DFT results

| Formula | Space group | Case | Functional | Remark | Result | lab value |
|---|---|---|---|---|---|---|
| hexagonal La2Cu3Ga6 | No. 189 | (10-10) surface, 13.1 Å thin film | HISS | doubtful: it includes the strain energy of another functional's geometry | specific surface energy 1.2 J/m2 | - |
| Fm-3m CaTe(100)/Pnma Cd2GeAs4(001) | - | - | r2SCAN+rVV10 | - | work of separation 0.366 J/m2; d_min (film–substrate) 3.01 Å; interface dipole -0.725 eV | - |
| Y2Ni2O7 | Fd-3m | at 600 K | r2SCAN+U | - | third-order force as a percentage of the second-order force for classical thermal displacements 18; percentage contribution of four-phonon processes to the scattering of heat-carrying phonons 16; coherences' conductivity κ_C as a percentage of total lattice thermal conductivity 15 | - |
| tetragonal ZrCu2Si2 | No. 139 | - | DFT (PBEsol) | - | average volume per atom 14 Å³ per atom | - |
| rhombohedral Be2Cd3S3Te2 | No. 160 | - | PET-OMat-S (machine-learned potential) | without LO-TO splitting | highest phonon wavenumber at q = 0 (without LO–TO splitting) 568 cm-1 | - |
| BaMg2F8 | C2/m | - | r2SCAN meta-GGA | - | principal EFG component V_zz at the Ba site -5.92 ×10²¹ V/m²; barium electric field gradient (EFG) asymmetry parameter 0.38; magnitude of the Ba quadrupole coupling constant 33.8 MHz; Ba NQR frequency ν_NQR (highest line) 17.3 MHz; principal EFG component V_zz at the Mg site 1.41 ×10²¹ V/m²; magnesium electric field gradient (EFG) asymmetry parameter 0.72 | - |
| AgScP2S6 | P-31c | - | r2SCAN+rVV10 | - | coefficient of thermal expansion (CTE) in the a direction at 300 K 13.3 ×10⁻⁶ K⁻¹; b-axis CTE at 300 K 13.3 ×10⁻⁶ K⁻¹; linear thermal expansion coefficient along the c axis at 300 K 23.0 ×10⁻⁶ K⁻¹ | - |
| rhombohedral Sr3Sc4O9 | No. 146 | - | r2SCAN meta-GGA | - | shear modulus 62.7 GPa; elastic modulus (E) 163 GPa; Poisson ratio (ν) 0.30; mass density 4.45 g/cc; inverse volume compressibility 133 GPa; universal elastic anisotropy index 0.64 | - |
| tetragonal holmium chromate | No. 88 | - | r2SCAN+U | - | average volume per atom 12 Å³ per atom | volume = 11.74 Å³/atom (diffraction) |
| tetragonal TiGa2Al | No. 119 | - | r2SCAN meta-GGA | - | formation energy from the elements -0.4 eV atom⁻¹ | - |
| amorphous Ga40O60 | - | holes trapped by the film itself | HSE06 hybrid DFT | this method failed its lab check; a learned potential made the glass | standard deviation of the (+2/+1) charge transition level above the VBM across sites 0.31 eV; standard deviation of the (+1/0) charge transition level above the VBM across sites 0.19 eV; standard deviation of the (+2/0) charge transition level above the VBM across sites 0.16 eV | - |
| rock-salt manganese(II) oxide | No. 225 | - | r2SCAN+U | - | maximum phonon frequency 532 cm-1; frequency of the uppermost LO branch as q → 0 532 cm-1; average phonon frequency 267 cm-1; Debye temperature from the mean phonon frequency 511 K; largest gap in the vibrational density of states (VDOS) 0 cm-1; energy of zero-point lattice vibrations 49.6 meV/atom | zone-centre LO phonon = 552 cm⁻¹ (infrared reflectivity oscillator fit), Debye temperature = 534 K (B1) |